Simulation summary

CaCs2H4 (I4/mmm, no. 139) was studied in an estimate of Ce³⁺'s light (r²SCAN+U ΔSCF and a learned potential's force constants), where its estimated Stokes shift of Ce³⁺ equals 0.29 eV and its estimated width of each of Ce³⁺'s two emission bands at 300 K equals 311 meV.
B2KO6SrY (R3m, no. 160) was studied in an estimate of Ce³⁺'s light (r²SCAN+U ΔSCF and a learned potential's force constants), where its estimated Stokes shift of Ce³⁺ equals 0.44 eV and its estimated width of each of Ce³⁺'s two emission bands at 300 K equals 270 meV.
Within an estimate of Ce³⁺'s light (PBEsol ΔSCF and a learned potential's force constants), Al2O12Si3Sr3 (Ia-3d, no. 230) is found to have an estimated Stokes shift of Ce³⁺ of 0.21 eV and an estimated width of each of Ce³⁺'s two emission bands at 300 K of 197 meV.
BN2O4Rb2Y3 (R-3m, no. 166) was studied in an estimate of Ce³⁺'s light (PBEsol ΔSCF and a learned potential's force constants), where its estimated Stokes shift of Ce³⁺ equals 0.25 eV and its estimated width of each of Ce³⁺'s two emission bands at 300 K equals 217 meV.